Calculated properties

When Cs₂AgBiBr₆ double perovskite is calculated with WC, the polycrystalline Poisson's ratio ν (Hill average) is 0.337, the polycrystalline longitudinal elastic wave velocity v_l is 2.859 km s⁻¹, the speed of sound (shear waves, polycrystal) is 1.417 km s⁻¹ and the θ_D from the mean sound velocity is 144.2 K. We ran WC on NaNGeO [R3m] and found that its softest optical mode frequency at q = 0 (negative if unstable) is 47.87 cm^-1. When K₃Sc(O₂)₃ [R3̄c] is calculated with DD-r2SCANH, the calculated energy band gap is 6.6 eV. We ran DFT-r2SCAN on CaNiGe [P4/nmm] and found that its flat-surface absorptance averaged over the solar spectrum is 48 %, its localized surface plasmon resonance quality factor −ε_1/ε_2 at 633 nm is 0.00, its reflectivity R(λ = 633 nm) is 46 %, its visible light transmission (VLT) at 10 nm film thickness is 35 %, its absolute reflectance anisotropy between polarizations at 633 nm is 5 points and its imaginary part of the interband dielectric function averaged over 800–2500 nm is 16.6. We ran DFT-r2SCAN on Ag₂TeI₆ [P3̄1m] and found that its atomic volume is 36 A^3/atom. We ran DFT-HSE06 on LiIrSe₂ [P3̄m1] and found that its calculated E_g^dir is 1.81 eV. We ran r2SCAN+U on RbMnCl₄ [R3̄] and found that its largest atomic magnetic moment is 3.78 Bohr magnetons, its magnetization is 0.28 T and its energy by which FM order is favored over the best competing order is 28 meV per magnetic atom. When Li2Ba2Ca [I4/mmm] is calculated with DFT-r2SCAN, the atomic volume is 44 A^3/atom. We ran a learned potential, on a structure that the potential relaxed and DFT didn't on CuBe₃P₂ [P4̄m2] and found that its volume after relaxation with a machine-learning interatomic potential instead of DFT is 12.07 A^3/atom, its E_f (MLIP energy and geometry, not DFT-relaxed) is 0.006 eV atom⁻¹ and its machine-learned force field energy above the hull of competing phases (MLFF-optimised geometry, not optimised by DFT) is 301 meV atom⁻¹. When normal spinel MgIn₂O₄ is calculated with DFT-r2SCAN, the calculated energy band gap is 2.6 eV. When ScCuAs₂ [P4/nmm] (in the YCuAs₂ lattice) is calculated with DFT (LDA), the electronic density of states near the Fermi level (within about 0.2 eV) is 0.303 states/eV per atom. When CuTh₂Te₆ [Pm] is calculated with r2SCAN+rVV10, the atomic volume is 31 A^3/atom. We ran mBJ on alpha-AlF₃ and found that its calculated energy band gap is 11.2 eV. Experimentally, it has a band gap of 11.0 eV (approximate value). We ran DFT-PBE on Cr3Te4 [C2/m] (-2% biaxial strain in the (010) plane) and found that its lattice constant a is 13.82 Å, its lattice parameter b is 4.063 Å, its unit-cell parameter c is 6.831 Å, its ρ_calc is 6.547 g/cm^3, its mean nearest-neighbour distance is 2.733 Å and its minimum distance from Te to its nearest neighbors is 2.709 Å. As measured, Cr3Te4 (monoclinic NiAs-derived, ordered Cr vacancies, C2/m) has a = 13.985, b = 3.934, c = 6.866 Å (ceramic, 300 K, powder XRD, on the paper's own axes). When Al2GaN3 [P-3m1] is calculated with PET-MAD-S 1.6 (machine-learned potential), the atomic volume is 9 A^3/atom. We ran DFT-PBEsol on NaLi2Cl3 [Cmc21] and found that its atomic volume is 22 A^3/atom.